First-principles data

## YLaTe₃ (space group Cmcm, no. 63), Hᵢ, optimal growth conditions for forming the defect
r2SCAN+rVV10 with HSE06 band edges results
formation energy in the +1 charge state with the Fermi level at the valence band maximum: 1.25 eV
formation energy in the -1 charge state with the Fermi level at the valence band maximum: 1.79 eV

## AlGaAg₂Sr (space group Imm2, no. 44)
r²SCAN results
C11: 103 GPa
C12: 23.9 GPa
C13: 58.0 GPa
C22: 104 GPa
C23: 52.9 GPa
C33: 86.4 GPa

## FeZr₆Se₂ (space group P6̄2m, no. 189)
r²SCAN results
avg. spin mag. moment per Fe (own + induced): 1.17 Bohr magnetons

## Ca2NiIrN2 (space group P42/mnm)
r²SCAN results
bare plasma frequency ωpl: 4.34 eV
r.m.s. Fermi speed: 5.60 ×10⁵ m/s
λ × ρ0: 15.2 ×10⁻¹⁶ Ω m²
minimum unscreened plasma frequency: 1.63 eV
largest principal plasma frequency: 5.19 eV
figure of merit ρλ along the optimal transport axis: 10.7 ×10⁻¹⁶ Ω m²

## Y2ScAlN (space group P4/mmm)
r²SCAN results
G-modulus: 75 GPa
Young's modulus: 179 GPa

## MgP₂ (space group Cmce, no. 64), electrons
r2SCAN+SOC results
thermoelectric power (TEP) at 600 K with doping of 1e+18 per cubic centimetre: -398 uV/K
thermoelectric power (TEP) at 600 K with doping of 1e+19 per cubic centimetre: -214 uV/K
thermoelectric power (TEP) at 600 K with doping of 1e+20 per cubic centimetre: -115 uV/K

## AlCa₂SbO₆ (space group P2₁/c, no. 14)
r²SCAN results
maximum polar LO phonon wavenumber: 787 cm^-1

## HfP₂O₆Cl₂ (space group P3̄m1, no. 164)
r2SCAN+rVV10 results
hull distance: 19 meV atom⁻¹
cohesive energy Ec: 5.59 eV atom⁻¹
mass density: 3.93 g cm⁻³
spin-orbit-corrected formation energy per atom: -2.539 eV atom⁻¹

## P-3m1 CaI2(0001) on Pnnm RuSb2(110)
r2SCAN+rVV10 results
ideal work of separation: 0.196 J/m²
minimum distance across the interface d_min: 3.72 Å
interfacial dipole shift: -0.184 eV

## lanthanum orthoferrite (LaFeO₃)
r2SCAN+U and HSE06 results
maximum polar LO phonon wavenumber: 650 cm^-1

## HfCoNa₂F₈ (space group Cmmm, no. 65)
r2SCAN+U results
hull distance: 73 meV atom⁻¹
mass density: 4.36 g cm⁻³
spin-orbit-corrected formation energy per atom: -3.274 eV atom⁻¹

## SnCa₅Te₆ (space group C2/m, no. 12)
r2SCAN+rVV10 and r2SCAN results
Fröhlich electron-phonon coupling parameter for holes: 2.18
hole-polaron binding energy Eb: 49 meV
m_pol (holes): 1.8 m0
mean longitudinal optical phonon energy: 22 meV

## AlInCa₂S₅ (space group Cmc2₁, no. 36)
r²SCAN results
ΔEf: -1.63 eV atom⁻¹

## Pd₃Mo (space group I4/mmm, no. 139)
EAM (force field) results
bulk modulus K: 148 GPa

## In₃PtPd₂La₃ (space group P6̄2m, no. 189)
r²SCAN results
Pd quadrupolar coupling constant CQ (absolute value): 258 MHz
highest nuclear quadrupole resonance frequency of palladium: 77.3 MHz
Vzz(In): 1.54 ×10²¹ V/m²
EFG asymmetry parameter η at the In site: 0.12
In quadrupolar coupling constant CQ (absolute value): 28.7 MHz
highest nuclear quadrupole resonance frequency of indium: 4.77 MHz

## MnTcCeSi₂ (space group I4̄m2, no. 119)
r²SCAN results
Ce 5d orbital occupancy per atom: 2.5
normalized first moment of the occupied Ce 5d projected density of states about EF: -2.51 eV
Ce 4f orbital occupancy per atom: 1.0
normalized first moment of the occupied Ce 4f projected density of states about EF: -0.53 eV
Tc 4d orbital occupancy per atom: 6.3
normalized first moment of the occupied Tc 4d projected density of states about EF: -2.10 eV

## Sr2GeO4 (space group Fddd)
r²SCAN results
Pugh's ratio B/G: 2.78
P-wave velocity VP: 5.27 km/s
transverse sound velocity: 2.60 km/s
Debye sound velocity vD: 2.92 km/s
Debye characteristic temperature: 344 K
κ_min: 0.92 W/m-K

## NiVB₂O₆ (space group P1̄, no. 2), at T = 300 K
r2SCAN+U results
median MFP of heat-carrying phonons: 28 nm
median group velocity vg of the heat carriers: 4.3 km/s
median phonon lifetime (heat-carrying modes): 5.9 ps

## film of a-BYO₃ on GaN
dielectric-dependent PBE0 results
remark: a learned potential made the glass
theoretical energy gap of the insulator: 7.20 eV

## C10H4O2Se4 (space group P-1), on the lattice of C10H4O2S4
HSE06+D3 results
mean nearest-neighbor separation: 1.372 Å
d_avg (Se site to first-shell neighbours): 2.178 Å

## MnHCl₃ (space group P1̄, no. 2)
r2SCAN+U+rVV10 results
net magnetization: 0.00 μB per atom

## 10H-zinc sulphide
r2SCAN+D3(BJ)-ATM results
lowest zone-center optical phonon frequency (negative if imaginary): 27.79 cm^-1
mean high-frequency relative permittivity: 5.424
direction-averaged n(0): 2.329
signed birefringence (nε − nω): 0.005
experiment: ZnS (F-43m): electronic permittivity 5.13; ZnS (phase not stated): refractive index 2.4 (approximate); ZnS (wurtzite, P63mc): size of the birefringence 0.02

## BiIn₃Au₄Sr₂ (space group P4̄m2, no. 115)
r²SCAN results
volume-normalised absorption cross-section of a small spherical particle in water over 400–700 nm: 25 μm²/μm³
volume-normalised absorption cross-section of a small spherical particle in water over 700–1350 nm: 4.7 μm²/μm³

## TaRhCa₂O₆ (space group P2₁/c, no. 14)
r²SCAN results
V/N: 11.7 A^3/atom

## Ba3CaSe4 (space group Cmmm), As substituting for Se (next to 5 Ba and 1 Ca), 1 in 16
r2SCAN+rVV10 results
net spin magnetic moment per cell: 1 Bohr magnetons
maximum spin magnetic moment on a single atom: 0.611 Bohr magnetons

## Sb(0001) (R3̄m) with a Cu₃Al(100) (Pmmn) overlayer
r2SCAN+rVV10 results
ideal work of separation: 1.02 J/m²
minimum distance across the interface d_min: 2.68 Å
Φ(Cu₃Al) − Φ(Sb): 0.720 eV

## AsP (space group R-3m)
r2SCAN+rVV10 results
ε2^inter(3 eV): 19
ε2^inter(5 eV): 13

## AlLa₂Si (space group Pmc2₁, no. 26)
vdW-DF3-opt2 results
V/N: 26.9 A^3/atom

## cubic Laves phase LaAl2 (space group Fd-3m), dilute Mn solute
r²SCAN results
remark: it replaces Al
solution energy referenced to the solute chemical potential at saturation: 0.01 eV
relaxation volume ΔV_rel: -0.6 Å³ per solute atom
μ_solute: 4.0 Bohr magnetons

## In₂NiSc (space group Cmcm, no. 63)
r²SCAN results
C44: 60.3 GPa
C55: 83.6 GPa
C66: 37.9 GPa

## zinc telluride (space group F4̄3m, no. 216), Al_Zn-Va_Te associate
HSE results
remark: the host may rearrange around Al_Zn–v_Te(0); the host may rearrange around Al_Zn–v_Te(-1); Al_Zn–v_Te can rearrange into a lower defect
metastable (−1/0) thermodynamic transition level above the valence band edge: 1.15 eV
metastable (−1/0) thermodynamic transition level below the conduction band edge: 1.08 eV

## EuAl₂O₇B₂ (space group R32, no. 155)
r²SCAN results
hull distance: 27 meV atom⁻¹
cohesive energy Ec: 6.50 eV atom⁻¹
mass density: 3.38 g cm⁻³